formula, symmetry, system, functional, theoretical lowest direct band-gap energy E_dir [eV], experimental value
6H-zinc monosulfide, "P6_3mc, hexagonal", -, AM05, 2.197, band gap = 3.84 eV (6H)
monoclinic GeMgO8P2, "C2/m, monoclinic", "uniaxial strain ∥ [001]: +2%, transverse dimensions constant", B3PW91, 5.859, -
ilmenite-type magnesium metagermanate, "R-3, rhombohedral", [0001] axis strained uniaxially by +0.5%, DD-r2SCANH, 7.642, "unstrained MgGeO3 (Pbca): optical gap = 5.68 eV (polycrystal, 295 K, diffuse reflectance)"
rhombohedral As4HgIn4S, "R3m, rhombohedral", constrained to the HgIn4As4Se lattice, HSE06, 0.209, -